Simulation summary

post-perovskite MgGeO$_3$ in Cmcm was studied in DFT (PBEsol), where its lowest q = 0 optical phonon frequency ν$_{opt}$ (minus sign if imaginary) equals 120.6 cm⁻¹, its average linear thermal expansion coefficient at 300 K equals 11.95 ×10⁻⁶ K⁻¹, its Grüneisen γ(300 K) equals 1.908, its constant-pressure heat capacity (Cp) at 300 K equals 93.75 J/(mol K) and its third-law entropy at 298.15 K equals 79.20 J/(mol K). In the lab, MgGeO3 (R-3) shows a linear thermal expansion coefficient of 7.77 10⁻⁶/K (333 K, X-ray powder diffraction). In the lab, MgGeO3 (phase not stated) shows a standard entropy of 70.5 J/(mol K) (298 K).

Al$_2$GaP$_3$ in C222$_1$ was studied in r2SCAN meta-GGA, where its lowest q = 0 optical phonon frequency ν$_{opt}$ (minus sign if imaginary) equals 107.0 cm⁻¹, its average linear thermal expansion coefficient at 300 K equals 3.802 ×10⁻⁶ K⁻¹, its Grüneisen γ(300 K) equals 0.607, its constant-pressure heat capacity (Cp) at 300 K equals 125.34 J/(mol K) and its third-law entropy at 298.15 K equals 131.16 J/(mol K).

WB$_2$ in Pmmn was studied in PET-OMAD-S (machine-learned potential), where its lowest q = 0 optical phonon frequency ν$_{opt}$ (minus sign if imaginary) equals 138.7 cm⁻¹, its average linear thermal expansion coefficient at 300 K equals 5.039 ×10⁻⁶ K⁻¹, its Grüneisen γ(300 K) equals 1.504, its constant-pressure heat capacity (Cp) at 300 K equals 49.35 J/(mol K) and its third-law entropy at 298.15 K equals 43.86 J/(mol K). Experiment gives WB2 (P63/mmc) a linear thermal expansion coefficient of 3.6 10⁻⁶/K (in the basal plane, 300 K, high-temperature X-ray powder diffraction).

Within PET-OMAD-S (machine-learned potential), RhZrSb in F-43m is found to have a lowest q = 0 optical phonon frequency ν$_{opt}$ (minus sign if imaginary) of 178.8 cm⁻¹, an average linear thermal expansion coefficient at 300 K of 8.048 ×10⁻⁶ K⁻¹, a Grüneisen γ(300 K) of 1.697, a constant-pressure heat capacity (Cp) at 300 K of 71.82 J/(mol K) and a third-law entropy at 298.15 K of 99.84 J/(mol K).

Within PET-OMAD-S (machine-learned potential), monoclinic Ga$_2$Se$_3$ is found to have a lowest q = 0 optical phonon frequency ν$_{opt}$ (minus sign if imaginary) of 51.10 cm⁻¹, an average linear thermal expansion coefficient at 300 K of 13.82 ×10⁻⁶ K⁻¹, a Grüneisen γ(300 K) of 0.791, a constant-pressure heat capacity (Cp) at 300 K of 119.15 J/(mol K) and a third-law entropy at 298.15 K of 185.35 J/(mol K). In the lab, Ga2Se3 (Cc) shows a linear thermal expansion coefficient of 8.9 10⁻⁶/K (monoclinic). In the lab, Ga2Se3 (phase not stated) shows a heat capacity of 27.786 cal/(mol K) (298 K) and a standard entropy of 192.1 J/(mol K) (298 K).

PbSi$_5$C$_6$ in C222 was studied in DFT (PBEsol), where its lowest q = 0 optical phonon frequency ν$_{opt}$ (minus sign if imaginary) equals 156.6 cm⁻¹, its one-third of the trace of the high-frequency dielectric tensor equals 8.372, its average linear thermal expansion coefficient at 300 K equals 2.835 ×10⁻⁶ K⁻¹, its Grüneisen γ(300 K) equals 0.776, its constant-pressure heat capacity (Cp) at 300 K equals 178.7 J/(mol K) and its third-law entropy at 298.15 K equals 134.6 J/(mol K).

Within PET-OMAD-S (machine-learned potential), CdSiAs$_2$ in P-4m2 is found to have a lowest q = 0 optical phonon frequency ν$_{opt}$ (minus sign if imaginary) of 59.97 cm⁻¹, an average linear thermal expansion coefficient at 300 K of 3.597 ×10⁻⁶ K⁻¹, a Grüneisen γ(300 K) of 0.436, a constant-pressure heat capacity (Cp) at 300 K of 91.96 J/(mol K) and a third-law entropy at 298.15 K of 137.48 J/(mol K). As measured, CdSiAs2 (I-42d) has a standard entropy of 150.8 J/(mol K).

PdLaSb in F-43m was studied in PET-OMAD-S (machine-learned potential), where its lowest q = 0 optical phonon frequency ν$_{opt}$ (minus sign if imaginary) equals 108.2 cm⁻¹, its average linear thermal expansion coefficient at 300 K equals 13.43 ×10⁻⁶ K⁻¹, its Grüneisen γ(300 K) equals 2.085, its constant-pressure heat capacity (Cp) at 300 K equals 75.06 J/(mol K) and its third-law entropy at 298.15 K equals 133.71 J/(mol K).

In2GaAlP4 in P-4m2 was studied in r2SCAN meta-GGA, where its lowest q = 0 optical phonon frequency ν$_{opt}$ (minus sign if imaginary) equals 65.54 cm⁻¹, its average linear thermal expansion coefficient at 300 K equals 4.636 ×10⁻⁶ K⁻¹, its Grüneisen γ(300 K) equals 0.684, its constant-pressure heat capacity (Cp) at 300 K equals 175.52 J/(mol K) and its third-law entropy at 298.15 K equals 217.68 J/(mol K).

Within PET-OMAD-S (machine-learned potential), ordered Sn$_{0.5}$Si$_{0.5}$O$_2$ in Cmmm is found to have a lowest q = 0 optical phonon frequency ν$_{opt}$ (minus sign if imaginary) of 141.8 cm⁻¹, an average linear thermal expansion coefficient at 300 K of 4.463 ×10⁻⁶ K⁻¹, a Grüneisen γ(300 K) of 1.107, a constant-pressure heat capacity (Cp) at 300 K of 51.33 J/(mol K) and a third-law entropy at 298.15 K of 42.66 J/(mol K).

AlCuCoNb in F-43m was studied in DFT (PBEsol), where its lowest q = 0 optical phonon frequency ν$_{opt}$ (minus sign if imaginary) equals 142.0 cm⁻¹, its average linear thermal expansion coefficient at 300 K equals 9.655 ×10⁻⁶ K⁻¹, its Grüneisen γ(300 K) equals 1.937, its constant-pressure heat capacity (Cp) at 300 K equals 93.28 J/(mol K) and its third-law entropy at 298.15 K equals 121.72 J/(mol K).

Within r2SCAN meta-GGA, ordered Mg$_{0.8}$Cd$_{0.2}$Te in I-4m2 is found to have a lowest q = 0 optical phonon frequency ν$_{opt}$ (minus sign if imaginary) of 34.25 cm⁻¹, a Grüneisen γ(300 K) of 0.477, a constant-pressure heat capacity (Cp) at 300 K of 47.36 J/(mol K) and a third-law entropy at 298.15 K of 80.70 J/(mol K).